r2SCAN+rVV10 run on orthorhombic AgSe3SrY(001) [Cmcm], half a plane of SrAgSe termination above Se finished: filled surface states above valence top = 0.24 eV, tensile surface stress averaged over directions = 0.0 N/m
r2SCAN and r2SCAN+rVV10 run on Ba2Ca2Bi2Se [I4/mmm] finished: static dielectric constant = 32.5
r²SCAN run on monoclinic AlCo4Fe [C2/m] finished: site moments (Fe) = 2.99 μB, site moments (Al) = -0.08 μB
r2SCAN+U and HSE06 run on monoclinic Mo2O8Ta [Cm] finished: largest clamped film e31f = 0.68 C/m², largest harvesting figure = 4.8 GPa
r²SCAN run on cubic AsPPt(210) [P2_13], P termination above P and 2 Pt, from the bulk band edges finished: surface ionization energy = 5.37 eV
PET-MAD-S 1.6 (machine-learned potential) run on tetragonal BeCu2SnTe4 [I-4] (remark: without LO-TO splitting) finished: highest zone-center phonon frequency = 413 cm-1
r²SCAN run on tetragonal LaO4SrV [I4mm] finished: density = 6.024 g/cm³, mean distance to the nearest neighbour = 2.114 Å, lattice constant a = 3.867 Å, lattice constant c = 12.59 Å, shortest distance from V to another atom = 1.935 Å
r²SCAN run on tetragonal Ge3Ni4SnY2 [P-4m2] finished: colour CIELAB (L*) = 73, colour CIELAB (a*) = 1, colour CIELAB (b*) = 8, colour CIELAB (C*) = 8
r²SCAN run on tetragonal CLa5S4(110) [I4/m], 6.4 Å thick film finished: surface energy = 0.87 J/m2
r2SCAN+rVV10 run on triclinic In2MnSSe3 [P1] finished: elastic constant (C11) = 45.2 GPa, elastic constant (C12) = 28.2 GPa, elastic constant (C13) = 28.7 GPa, elastic constant (C22) = 45.2 GPa, elastic constant (C23) = 28.7 GPa, elastic constant (C33) = 49.8 GPa
r2SCAN+D3(BJ) run on rhombohedral N9Sb [R-3], pressurized to 2 GPa (remark: without LO-TO splitting) finished: highest zone-center phonon frequency = 2224 cm-1
r²SCAN run on SrThNb2O8 [I-4] finished: formation energy = -3.38 eV/atom
WC run on orthorhombic Ca2SnTe3 [Immm] finished: calculated smallest direct gap = 1.195 eV
HSE06 run on tetragonal Cu2GeSe4Zn [I-4] finished: volume = 22.1 Å³/atom; vs experimental value: Cu2GeSe4Zn (I-42m): volume 21.73 Å³/atom (diffraction)
r²SCAN run on SmBS3 [Pna21] (remark: signs depend on the cell's orientation) finished: second-harmonic coefficient (d32) = 20.0 pm/V, second-harmonic coefficient (d33) = -17.5 pm/V, second-harmonic coefficient (d31) = -4.06 pm/V
r²SCAN run on TbFeSi2 [Cmcm] finished: shear modulus = 68 GPa, Young's modulus = 171 GPa
r²SCAN run on tetragonal Ru5ScTa4 [P4/mmm] finished: states at the Fermi level = 0.74 per eV per atom
r²SCAN run on tetragonal Ga7La2Pd [P4mm] finished: electrons per atom (filled shells, Ga 4s) = 1.0, band centre from the Fermi level (filled shells, Ga 4s) = -6.68 eV, electrons per atom (filled shells, Ga 4p) = 2.0, band centre from the Fermi level (filled shells, Ga 4p) = -3.46 eV
r²SCAN run on monoclinic Ge5Pt4 [P2_1/m] finished: volume = 17.2 Å³/atom
r²SCAN run on triclinic Ag2As2O7Sr [P1] finished: density = 5.46 g/cm³, cohesive energy = 4.20 eV/atom
r2SCAN+rVV10 run on monoclinic Br8Pb2Pt [C2/m] finished: mean electron effective mass = 1.30 m_e
r2SCAN+rVV10 run on monoclinic Rb2S3Tl2 [C2/m] finished: energy above hull = 92 meV/atom, cohesive energy = 2.99 eV/atom, density = 4.69 g/cm³, formation energy with spin-orbit coupling = -0.741 eV/atom
r2SCAN with HSE06 band edges run on triclinic BaF7P [P-1], K_Ba (remark: further charges may be stable) finished: emission width at 300 K (electron capture at charge 0) = 1.01 eV
r²SCAN run on monoclinic In3Sr3Zn [C2/m] finished: elastic constant (C44) = 27.7 GPa, elastic constant (C55) = 20.0 GPa, elastic constant (C66) = 15.4 GPa, elastic constant (C15) = -2.7 GPa, elastic constant (C25) = 4.8 GPa, elastic constant (C35) = 0.4 GPa
r²SCAN run on hexagonal HRb [P6_3/mmc], same cell size and shape as CsH finished: lowest optical phonon at the zone centre (negative if imaginary) = 39.90 cm⁻¹, mean electronic relative permittivity = 2.538, long-wavelength refractive index (mean over directions) = 1.593, birefringence (extraordinary less ordinary index) = 0.005
Boltzmann equation in r2SCAN, with Se's mass set to 120 run on PtSe [P42/m], temperature: 300, mass of: Se, mass: 120.0 finished: mean lattice thermal conductivity at 300 K by the Boltzmann equation in r2SCAN, with one element's mass changed = 14.20 W/(m K), lattice thermal conductivity in its best direction at 300 K by the Boltzmann equation in r2SCAN, with one element's mass changed = 15.17 W/(m K), lattice thermal conductivity in its worst direction at 300 K by the Boltzmann equation in r2SCAN, with one element's mass changed = 12.25 W/(m K), ratio of the best direction's lattice thermal conductivity to the worst's at 300 K by the Boltzmann equation in r2SCAN, with one element's mass changed = 1.24, mean lattice thermal conductivity with one isotope of each element at 300 K by the Boltzmann equation in r2SCAN, with one element's mass changed = 14.40 W/(m K), mean width of the phonons, as a share of their frequency, at 300 K by the Boltzmann equation in r2SCAN, with one element's mass changed = 0.40 %
rSCAN run on trigonal Al3As2B3N4 [P3m1] finished: density of states within about 0.4 eV of the Fermi level = 0.093 states/eV per atom
r²SCAN run on orthorhombic In2IrSr [Cmcm] finished: field gradient Vzz (Sr) = -6.96 ×10²¹ V/m², field gradient's asymmetry (Sr) = 0.92, quadrupole coupling size (Sr) = 51.3 MHz, highest NQR line (Sr) = 7.94 MHz, field gradient Vzz (In) = 10.9 ×10²¹ V/m², field gradient's asymmetry (In) = 0.21
r²SCAN run on orthorhombic Ag7BrCl2S2 [Imm2] finished: distance to the next valence band = 0.00 eV
r2SCAN+rVV10 run on Rb3KCl4 [Pm-3m] finished: energy above hull = 11 meV/atom, cohesive energy = 3.35 eV/atom, density = 2.67 g/cm³
r²SCAN run on monoclinic CoPt5 [C2/m] finished: net magnetic moment = 0.62 μB/atom
r2SCAN with HSE06 band edges run on cubic Hf3N4 [I-43d], S on N's site, in equilibrium with the phases into which the crystal would decompose finished: formation energy with Fermi level at valence band top (charge +1) = 2.68 eV, formation energy with Fermi level at valence band top (charge 0) = 4.62 eV